Computed values

With r2SCAN with HSE06 band edges, we obtain for interstitial Pd (Pd_i) in C-type yttrium sesquioxide (remark: further charges may be stable) a zero phonon line (hole capture at charge 0) of 2.87 eV, a relaxation energy (hole capture at charge 0) of 1.74 eV, an emission peak if radiative (hole capture at charge 0) of 1.13 eV and an emission width at 300 K (hole capture at charge 0) of 0.75 eV.
Calculations on trigonal Al5Ag (space group P-3m1) with PET-OMAD-S (machine-learned potential) yield a shear modulus (Hill average) of 36.51 GPa, a Young's modulus (Hill average) of 96.04 GPa, an elastic constant C11 of 132.7 GPa, an elastic constant C12 of 60.33 GPa, an elastic constant C13 of 63.77 GPa and an elastic constant C33 of 138.8 GPa.
Calculations on tetragonal Ni2Ti2Sc (space group P4/mbm) with r2SCAN (remark: metallic, and in good metals electrons carry most of the heat) yield a bulk over shear modulus of 3.75, a longitudinal sound speed of 5.59 km/s, a transverse sound speed of 2.48 km/s, a mean sound speed of 2.80 km/s, a Debye temperature of 336 K and a minimum lattice thermal conductivity of 0.96 W/(m K).
Calculations on monoclinic FeMnSi2 (space group P21) with r2SCAN yield a bulk modulus of 192 GPa.
With r2SCAN, we obtain for hexagonal Ag2Mg3Ba (space group P6/mmm) an interband ε2 (3 eV) of 4.6 and an interband ε2 (5 eV) of 2.5.
Calculations on the As(0001)/1L-GeS contact with r2SCAN+rVV10 yield a unrelaxed work of separation of 0.329 J/m², a spacing of 3.10 Å, a work function of the contact of 4.43 eV and a change of vacuum level on adding the sheet of 0.0157 eV.
Calculations on tetragonal iron(II) orthogermanate (space group I41/a) with r2SCAN+U (remark: without LO-TO splitting) yield a highest zone-center phonon frequency of 739 cm⁻¹. As measured, Fe2GeO4 (Fd-3m) has a highest zone-centre phonon of 756 cm⁻¹ (Raman).
Calculations on a Fe atom occupying a Ga lattice site (Fe_Ga) in orthorhombic Ga2GeO5 (space group Cmcm) with r2SCAN with HSE06 band edges (remark: further charges may be stable) yield a zero phonon line (electron capture at charge +1) of 2.86 eV, a relaxation energy (electron capture at charge +1) of 1.24 eV, a mean phonon energy (electron capture at charge +1) of 74 meV, a lower bound on the Huang Rhys factor (electron capture at charge +1) of 16.6, a classical barrier to nonradiative capture (electron capture at charge +1) of 0.53 eV and an emission peak if radiative (electron capture at charge +1) of 1.62 eV.
Calculations on tetragonal Zr2Ta2GeSi (space group P4mm) with HSE06 yield a lowest optical phonon at the zone centre (negative if imaginary) of 28.27 cm⁻¹.
With r2SCAN, we obtain for Ca2Zr7O16 (space group R-3) an energy above hull of 0.0 meV/atom, a cohesive energy of 7.26 eV/atom and a density of 5.22 g/cm³.
With r2SCAN + SOC, we obtain for p-type transport in rhombohedral scandium(III) fluoride (space group R-3c) (remark: The holes are so heavy that they may hop rather than move in bands, which the calculation assumes) a Seebeck coefficient at 600 K (doping 1e+18 per cm³) of 888 μV/K, a Seebeck coefficient at 600 K (doping 1e+19 per cm³) of 690 μV/K, a Seebeck coefficient at 600 K (doping 1e+20 per cm³) of 491 μV/K and a Seebeck coefficient at 600 K (doping 1e+21 per cm³) of 292 μV/K.
Calculations on a Li atom occupying a Sr lattice site (Li_Sr) in orthorhombic AlSr3P3 (space group Cmce) (Wyckoff position 8f (0, 0.17, 0.15), at the chemical potential limit most favorable to the defect) with r2SCAN+rVV10 with HSE06 band edges (remark: further charges may be stable) yield a formation energy with Fermi level at valence band top (charge +1) of 2.46 eV, a formation energy with Fermi level at valence band top (charge 0) of 1.74 eV and a formation energy with Fermi level at valence band top (charge -1) of 2.13 eV.
Calculations on YInSc2Te2 (space group P4mm) (-0.8% biaxial strain in the (001) plane) with r2SCAN yield a density of states within about 0.2 eV of the Fermi level of 0.963 states/eV per atom, an energy relative to the unstrained cell of 1.092 meV/atom and a mean in-plane stress, positive in tension of -0.662 GPa.
With optB88-vdW, we obtain for Sn substituting for In (11-fold site) in PdIn2 (space group C2/m) (1 in 24) (remark: doubtful: it includes the strain energy of another functional's geometry) a substitution energy of 0.22 eV.
Calculations on hexagonal Co3Si (space group P63/mmc) (+1.2% uniaxial strain parallel to [0001]) with HISS yield a lowest optical phonon at the zone centre (negative if imaginary) of -260.8 cm⁻¹.
With PBEsol, we obtain for monoclinic Bi2Ru6Ti4SbAs (space group Cm) a volume of 16.6 Å³ per atom.